Computed values

We ran r2SCAN+rVV10 on Li5NpO6 (C2/m) and found that its volume is 9.3 Å³/atom.
We ran r2SCAN+rVV10 on LiBaF3 (Pm-3m) and found that its volume is 12.4 Å³/atom.
We ran r2SCAN+rVV10 on Pb₂TeO₅ (C2/c) and found that its volume is 14.6 Å³/atom. As measured, it has a volume of 14.66 Å³/atom (diffraction).
When Zr₂Ag (I4/mmm) is calculated with AM05, the volume is 20.6 Å³/atom. In experiments on it, the volume is 21.08 Å³/atom (diffraction).
When Co₂Ni₃Si₁₀ (Immm) is calculated with SevenNet-l3i5 (machine-learned potential), the volume is 13.0 Å³/atom.
When Ag2TeSe2S (Cmc21) is calculated with HSEsol, the volume is 25.3 Å³/atom.
When ZnO (F-43m) is calculated with PBE+D3(BJ), the volume is 12.1 Å³/atom. Experiment gives ZnO (P63mc) a volume of 11.80 Å³/atom (diffraction).
We ran r²SCAN on Zn₂PdO₃ (P2/m) and found that its volume is 12.0 Å³/atom.
When LiTiP₂S₆ (C2) is calculated with r2SCAN+rVV10, the volume is 20.2 Å³/atom.
When La₂O₂(SO₄) (C2/c) is calculated with r²SCAN, the volume is 13.8 Å³/atom.
When HfVGe₂ (P4/mmm) is calculated with r²SCAN (remark: not the ground state; doubtful), the volume is 18.4 Å³/atom.
We ran GGA-PBEsol on AlAsO₄ (Pnma) and found that its volume is 10.6 Å³/atom. Experimentally, AlAsO4 (P3121) has a volume of 13.61 Å³/atom (173 K, diffraction).
We ran r²SCAN on K2NiH6 (P-3m1) and found that its volume is 13.3 Å³/atom.
When Hf₂Zr₃Pt₃B (P6₃/mcm) is calculated with r2SCAN+rVV10, the volume is 17.7 Å³/atom.
When Ru₂CdTe (Fm3̄m) is calculated with r²SCAN, the volume is 16.5 Å³/atom.
When zinc-blende AlP is calculated with GFN1-xTB (tight binding), the volume is 21.5 Å³/atom.